DFT (PBE) predicts that otavite (cadmium carbonate) has a volume per atom of 12.1 Å³/atom. In experiments on it, the volume is 11.39 Å³/atom (diffraction). RPBE gives B1 zirconium mononitride a volume per atom of 12.3 Å³/atom. In experiments on it, the volume is 11.99 Å³/atom (diffraction). DFT (r2SCAN) gives hexagonal FeF3 (iron trifluoride) [P6_322, no. 182] a volume per atom of 11.7 Å³/atom. As measured, FeF3 (R-3c) has a volume of 12.98 Å³/atom (diffraction). GFN1-xTB (tight binding) predicts that InP (indium(III) phosphide) (external pressure of 3 GPa) has a volume per atom of 25.6 Å³/atom. Measurements on InP (F-43m) at ambient pressure find a volume of 25.03 Å³/atom (diffraction). DFT (r2SCAN) gives hexagonal SrAg5 [P6/mmm, no. 191] a volume per atom of 21.6 Å³/atom. Measurements on SrAg5 (P6/mmm) find a volume of 21.29 Å³/atom (diffraction). r2SCAN+rVV10 predicts that LaNi4Pb [F-43m] has a volume per atom of 15.5 Å³/atom. r2SCAN+U+rVV10 predicts that hexagonal ScVO3 [P6_3mc, no. 186] has a volume per atom of 11.2 Å³/atom. DFT (PBEsol) predicts that Co2Os3Ir4C [P-3m1] has a volume per atom of 12.4 Å³/atom.